Simulation summary

tetragonal AuCu4Pd5 (P4/mmm) by r2SCAN meta-GGA -> volume per atom 14 A^3/atom
tetragonal RuTi4 (I4/m) by r2SCAN meta-GGA -> volume per atom 16 A^3/atom
SrPbBr4 (C2/m) by r2SCAN+rVV10 -> volume per atom 36 A^3/atom
tetragonal Rh5Ru5Cr2 (P4mm), P4mm ordering, 62% unlike pairs by DFT (PBEsol) -> volume per atom 13 A^3/atom
orthorhombic CrP (chromium phosphide) (Cmcm) by SCAN+rVV10 -> volume per atom 12 A^3/atom; vs expt.: CrP (Pnma): volume 12.47 Å³/atom (diffraction)
cubic ordered Li3Sb0.25As0.75 (Pm-3m) by PBEsol+D3 -> volume per atom 14 A^3/atom
Ca2RhNiZn (Imm2), at 9 GPa by HISS -> volume per atom 18 A^3/atom
monoclinic C9H17NO3 (P2_1) by r2SCAN+rVV10 -> volume per atom 8 A^3/atom
monoclinic TlNiS2O8 (C2/m) by r2SCAN+U -> volume per atom 14 A^3/atom
tetragonal PtMnP (P4/nmm) by MACE-MPA-0 (machine-learned potential) -> volume per atom 15 A^3/atom
RbBiInF6 (F-43m) by r2SCAN meta-GGA -> volume per atom 21 A^3/atom
monoclinic Al4GeO8 (C2/m), +2% uniaxial deformation along [100] by MACE-MPA-0 (machine-learned potential) -> volume per atom 10 A^3/atom
monoclinic FeAgNaCl5 (C2/c) by r2SCAN+U+rVV10 -> volume per atom 26 A^3/atom
monoclinic AlPtCa2O6 (P2_1/c) by r2SCAN meta-GGA -> volume per atom 11 A^3/atom
CuWS4 (P2/c), at 4 GPa by PET-MAD-S 1.6 (machine-learned potential) -> volume per atom 17 A^3/atom
rhombohedral Fe3Zn2MgO8 (R-3m) by r2SCAN+U -> volume per atom 11 A^3/atom
monoclinic CuCo2Ge3 (P2_1/c) by r2SCAN meta-GGA -> volume per atom 14 A^3/atom
monoclinic Pt2IrMg8 (C2/m) by r2SCAN meta-GGA -> volume per atom 18 A^3/atom
monoclinic Sn2Pd2ZrHf (Pm) by r2SCAN meta-GGA -> volume per atom 21 A^3/atom
orthorhombic Fe7CoB4 (Amm2), 6 GPa by DFT (PBEsol) -> volume per atom 8 A^3/atom
orthorhombic NbZrLa2Ge2 (Immm) by DFT (PBEsol) -> volume per atom 23 A^3/atom
monoclinic KGeVSe3 (P2_1/m) by r2SCAN+rVV10 -> volume per atom 25 A^3/atom
trigonal RhAgLiF6 (P-31c) by r2SCAN meta-GGA -> volume per atom 13 A^3/atom
cubic ZrScBa2O6 (Fm-3m) by r2SCAN meta-GGA -> volume per atom 15 A^3/atom